DFT results

| Compound | Symmetry | Case | measured | Method | Result |
|---|---|---|---|---|---|
| Al2PSb | R3m, rhombohedral | - | - | DFT (PBEsol) | lowest optical phonon at the zone centre (negative if imaginary) 41.19 cm⁻¹; mean linear thermal expansion coefficient at 300 K 3.702 10⁻⁶/K; mean Grüneisen parameter at 300 K 0.494; heat capacity at constant pressure at 300 K 87.84 J/(mol K); entropy at 298.15 K 109.76 J/(mol K) |
| Sc2ZrAs2Se2 | P21/m, monoclinic | - | - | PET-MAD, harmonic, on a structure that the potential relaxed and DFT didn't | ratio of the lowest phonon gap's upper edge to its lower (1 if there is no gap) by a learned potential 1; zero-point energy by a learned potential 29.5 meV per atom; vibrational entropy at 298 K by a learned potential 239.4 J/(mol K) |
| C | Fd-3m | - | linear thermal expansion coefficient 1 10⁻⁶/K (293 K, selected literature value), Grüneisen parameter 1.1 (diamond, derived from expansion, compressibility and heat capacity), heat capacity 6.03 J/(mol K) (diamond, 298 K), standard entropy 2.38 J/(mol K) (298.15 K, evaluated compilation) | DFT (PBEsol) | mean linear thermal expansion coefficient at 300 K 1.033 10⁻⁶/K; mean Grüneisen parameter at 300 K 0.753; heat capacity at constant pressure at 300 K 6.297 J/(mol K); entropy at 298.15 K 2.351 J/(mol K) |
| Li3Co5O10 | C2/m, monoclinic | element: Li | - | harmonic phonons (r²SCAN+U, with PBEsol+U's Born charges) | ratio of the lowest phonon gap's upper edge to its lower (1 if there is no gap) by r2SCAN+U 1; zero-point energy by r2SCAN+U 80.4 meV per atom; vibrational entropy at 298 K by r2SCAN+U 239 J/(mol K); harmonic heat capacity at 298 K by r2SCAN+U 311 J/(mol K); mean frequency of Li's vibrations by r2SCAN+U 311 cm⁻¹; mean force constant of Li by r2SCAN+U 43 N/m |
| magnesite (magnesium carbonate) (MgCO3) | - | - | linear thermal expansion coefficient 11 10⁻⁶/K (calcite, single value for anisotropic crystal), Grüneisen parameter 1.35 (single crystal, 298 K, thermodynamic, with Hill average bulk modulus), heat capacity 75.52 J/(mol K) (298 K), standard entropy 65.09 J/(mol K) (magnesite, 298 K) | DFT (PBEsol) | mean linear thermal expansion coefficient at 300 K 10.88 10⁻⁶/K; mean Grüneisen parameter at 300 K 1.322; heat capacity at constant pressure at 300 K 76.50 J/(mol K); entropy at 298.15 K 65.45 J/(mol K) |
| WAl5 | P6322, hexagonal | - | - | PET-OMAD-S (machine-learned potential) | entropy at 298.15 K 143.40 J/(mol K) |
| RbIrTe2 | R-3m, rhombohedral | temperature: 300 | - | self-consistent phonons (a learned potential corrected by r²SCAN+rVV10, on DFT's structure as the potential relaxed it when warm) | vibrational free energy at 300 K by SCPH in a potential corrected to r2SCAN -48.9 meV per atom; vibrational entropy at 300 K by SCPH in a potential corrected to r2SCAN 165.2 J/(mol K); temperature from which it is stable by SCPH in a potential corrected to r2SCAN 0.0 K |
| Li2BeCl4 | I-42m | - | - | r²SCAN, harmonic, at constant volume | harmonic heat capacity at 298 K by r2SCAN 149.8 J/(mol K) |
| MgRh3B | Pm-3m | - | - | PET-MAD, harmonic (on a structure that the potential relaxed and DFT didn't) | ratio of the lowest phonon gap's upper edge to its lower (1 if there is no gap) by a learned potential 1.82; zero-point energy by a learned potential 44.5 meV per atom; vibrational entropy at 298 K by a learned potential 151.0 J/(mol K); harmonic heat capacity at 298 K by a learned potential 108.0 J/(mol K); frequency of the octahedra's tilt (negative if imaginary) by a learned potential 60 cm⁻¹ |
| Ba2AuN | P63/mmc | - | - | r²SCAN+rVV10, harmonic | ratio of the lowest phonon gap's upper edge to its lower (1 if there is no gap) by r2SCAN 1.13; zero-point energy by r2SCAN 21.6 meV per atom; vibrational entropy at 298 K by r2SCAN 188.4 J/(mol K) |
| ZrSiO | P4/nmm, tetragonal | - | - | PET-OMAD-S (machine-learned potential) | lowest optical phonon at the zone centre (negative if imaginary) 148.4 cm⁻¹; mean linear thermal expansion coefficient at 300 K 10.90 10⁻⁶/K; thermal expansion coefficient across the c axis at 300 K 10.91 10⁻⁶/K; thermal expansion coefficient along the c axis at 300 K 10.88 10⁻⁶/K; mean Grüneisen parameter at 300 K 2.155; heat capacity at constant pressure at 300 K 64.02 J/(mol K) |
| lithium indate (LiInO2) | I41/amd, tetragonal | - | - | DFT (PBEsol) | lowest optical phonon at the zone centre (negative if imaginary) 125.8 cm⁻¹; mean linear thermal expansion coefficient at 300 K 15.31 10⁻⁶/K; mean Grüneisen parameter at 300 K 1.272; heat capacity at constant pressure at 300 K 83.68 J/(mol K); entropy at 298.15 K 86.24 J/(mol K) |
| zirconium silicon telluride (ZrSiTe) | P4/nmm, tetragonal | - | - | r²SCAN+rVV10, harmonic | vibrational entropy at 298 K by r2SCAN 91.2 J/(mol K); lowest phonon among the waves that double the cell (negative if imaginary) by r2SCAN 29 cm⁻¹; highest phonon at Γ without the LO shift by r2SCAN 336 cm⁻¹; mean phonon frequency by r2SCAN 192 cm⁻¹; zero-point energy by r2SCAN 35.7 meV per atom; ratio of the lowest phonon gap's upper edge to its lower (1 if there is no gap) by r2SCAN 1.09 |
| CaAu2Al2 | P4/nmm | element: Ca | - | PET-MAD, harmonic (on a structure that the potential relaxed and DFT didn't) | ratio of the lowest phonon gap's upper edge to its lower (1 if there is no gap) by a learned potential 1.2; zero-point energy by a learned potential 30.9 meV per atom; vibrational entropy at 298 K by a learned potential 181.5 J/(mol K); harmonic heat capacity at 298 K by a learned potential 116.5 J/(mol K); mean frequency of Ca's vibrations by a learned potential 153 cm⁻¹; root-mean-square displacement of Ca along one axis at 298 K by a learned potential 0.103 Å |
| Li4BaAl | P-3m1 | element: Ba | - | PBEsol, harmonic | ratio of the lowest phonon gap's upper edge to its lower (1 if there is no gap) by PBEsol 1; zero-point energy by PBEsol 40.9 meV per atom; vibrational entropy at 298 K by PBEsol 182.4 J/(mol K); mean frequency of Ba's vibrations by PBEsol 48 cm⁻¹; mean force constant of Ba by PBEsol 22 N/m |
| Na3TmHg2Pb2 | R3m, rhombohedral | - | - | a learned potential, quasi-harmonic to first order, at constant pressure, on a structure that the potential relaxed and DFT didn't | heat capacity at constant pressure at 300 K by a learned potential 204.8 J/(mol K) |
| DyRh2In | Fm-3m | - | - | a learned potential, quasi-harmonic to first order, at constant pressure, on a structure that the potential relaxed and DFT didn't | heat capacity at constant pressure at 300 K by a learned potential 98.0 J/(mol K) |
| tantalum monophosphide (TaP) | P-6m2, hexagonal | - | - | DFT (PBEsol) | lowest optical phonon at the zone centre (negative if imaginary) 346.9 cm⁻¹; mean linear thermal expansion coefficient at 300 K 4.988 10⁻⁶/K; mean Grüneisen parameter at 300 K 1.357; heat capacity at constant pressure at 300 K 43.62 J/(mol K); entropy at 298.15 K 48.64 J/(mol K) |
| BAlSb2 | R3m, rhombohedral | - | - | PET-OMAD-S (machine-learned potential) | lowest optical phonon at the zone centre (negative if imaginary) 68.67 cm⁻¹; mean linear thermal expansion coefficient at 300 K 3.682 10⁻⁶/K; thermal expansion coefficient across the c axis at 300 K -4.320 10⁻⁶/K; thermal expansion coefficient along the c axis at 300 K 19.69 10⁻⁶/K; mean Grüneisen parameter at 300 K 0.462; heat capacity at constant pressure at 300 K 85.72 J/(mol K) |
| NaMgBO3 | P213, cubic | element: Na | - | a learned potential, harmonic, on a structure that the potential relaxed and DFT didn't | ratio of the lowest phonon gap's upper edge to its lower (1 if there is no gap) by a learned potential 1.04; zero-point energy by a learned potential 90.9 meV per atom; vibrational entropy at 298 K by a learned potential 98.4 J/(mol K); mean frequency of Na's vibrations by a learned potential 184 cm⁻¹; root-mean-square displacement of Na along one axis at 298 K by a learned potential 0.114 Å |
| Zr2SnB2 | P-6m2, hexagonal | - | - | PBEsol, harmonic, at constant volume | harmonic heat capacity at 298 K by PBEsol 97.0 J/(mol K) |
| WP | I41md | - | - | DFT (PBEsol) | lowest optical phonon at the zone centre (negative if imaginary) 116.5 cm⁻¹; mean linear thermal expansion coefficient at 300 K 5.263 10⁻⁶/K; mean Grüneisen parameter at 300 K 1.615; heat capacity at constant pressure at 300 K 44.04 J/(mol K); entropy at 298.15 K 50.82 J/(mol K) |
| B1 indium monophosphide (InP) | - | - | InP (F-43m): Grüneisen parameter 0.6 (high-temperature value, thermal expansion), standard entropy 59.75 J/(mol K) (298 K); InP (zincblende, F-43m): linear thermal expansion coefficient 4.5 10⁻⁶/K (298 K), heat capacity 45.2 J/(mol K) (298 K) | DFT (PBEsol) | mean linear thermal expansion coefficient at 300 K 16.18 10⁻⁶/K; mean Grüneisen parameter at 300 K 2.101; heat capacity at constant pressure at 300 K 49.70 J/(mol K); entropy at 298.15 K 74.22 J/(mol K) |
| In3BP4 | P-43m, cubic | - | - | PET-OMAD-S (machine-learned potential) | mean linear thermal expansion coefficient at 300 K 5.177 10⁻⁶/K; mean Grüneisen parameter at 300 K 0.743; heat capacity at constant pressure at 300 K 172.32 J/(mol K); entropy at 298.15 K 219.44 J/(mol K) |